First-principles data

## Ba$_2$CaF$_6$ (11-20) surface in P-3m1, d$_{slab}$ = 8.5 Å
WC results
remark: doubtful: it includes the strain energy of another functional's geometry
surface energy: 0.44 J/m^2

## L21 TiAu$_2$In
DFT (PBEsol) results
E$_f$: -0.34 eV/atom

## NiMn(OH)$_6$ in P1
r2SCAN+U+rVV10 results
magnetic moment per atom: 0.00 μB/atom

## KZnH$_3$ in Pm-3m
DFT (r2SCAN) results
E$_f$: -0.12 eV/atom

## B1 SrS
PET-MAD-S 1.6 (machine-learned potential) results
V/N: 27.7 A^3/atom
experiment: volume = 27.14 Å³/atom (diffraction)

## Li$_2$ZrMoO$_6$ in R3
DFT (PBE) results
directional harmonic mean hole mass ⟨1/m$_h$*⟩⁻¹: 2.145 m₀

## Na2Tl10O5Cl2 in P2/m
hybrid DFT (HSE06) results
calculated minimum direct energy gap: 1.42 eV

## Fr$_2$PoI$_4$Br$_2$ in I4/mmm
DFT (r2SCAN) results
V/N: 46.1 A^3/atom

## K$_3$AlO$_3$ in C2/m
DFT (r2SCAN) results
V/N: 17.2 A^3/atom

## WMoB in P3m1
PW91 results
mean density of states in a window of roughly ±0.2 eV centred on E$_F$: 0.404 states/eV per atom
Fermi velocity averaged over the Fermi surface: 5.744 10⁵ m/s

## HfZrCN in P3m1
DFT (PBE) results
mean density of states in a window of roughly ±0.2 eV centred on E$_F$: 0.310 states/eV per atom
Fermi velocity averaged over the Fermi surface: 5.173 10⁵ m/s

## Mg$_2$Ni$_3$N in R-3m
SevenNet-0 (machine-learned potential) results
V/N: 11.4 A^3/atom

## La$_4$Fe$_3$O$_{12}$ in R-3
r2SCAN+U results
V/N: 11.9 A^3/atom

## BeThN$_2$ in I-42d
r2SCAN+rVV10 results
remark: without LO-TO splitting
maximum zone-center phonon frequency (no LO-TO splitting): 622 cm^-1

## CsRb$_2$OBr in P4/mmm
r2SCAN+rVV10 results
calculated Kane energy E$_P$ of the lowest direct interband transition: 0.08 eV
calculated energy of the absorption threshold above the fundamental gap: 2.25 eV

## RhTe in P6$_3$/mmc
r2SCAN+rVV10 results
V/N: 19.7 A^3/atom
experiment: volume = 19.51 Å³/atom (diffraction)